First-principles data

When K2BiPuS4 (P2/m, no. 10) is calculated with r²SCAN+rVV10, the volume is 26.8 Å³ per atom.

We ran r2SCAN on CoRh4 (I4/m, no. 87) and found that its volume is 13.3 Å³ per atom.

When Rb2HgGeSe4 (I-42m) is calculated with AM05, the volume is 30.5 Å³ per atom.

When TiN (P63/mmc) (started as NiAs type) is calculated with PBEsol, the volume is 9.6 Å³ per atom. In experiments on TiN (Fm-3m), the volume is 9.51 Å³/atom (diffraction).

When Sc2CuSb4 (P-4m2, no. 115) is calculated with r2SCAN, the volume is 23.1 Å³ per atom.

When CaZn2GaSi (I-4m2, no. 119) is calculated with r²SCAN+SOC, the volume is 18.2 Å³ per atom.

When GaBiCl6 (P312, no. 149) is calculated with vdW-DF, the volume is 28.5 Å³ per atom.

We ran r2SCAN on Y6Co2Bi (Immm, no. 71) and found that its volume is 26.3 Å³ per atom.

We ran r²SCANh on Cd4P2I3 (Pbca, no. 61) and found that its volume is 29.4 Å³ per atom. Experimentally, it has a volume of 28.83 Å³/atom (diffraction).

We ran PBEsol on Ni2CuAl (Pmmm, no. 47) and found that its volume is 11.2 Å³ per atom.

We ran r2SCAN on V6MoSi (Pm-3, no. 200) and found that its volume is 13.4 Å³ per atom.

When CaAs2O6 (P-31m, no. 162) is calculated with r2SCAN, the volume is 11.5 Å³ per atom.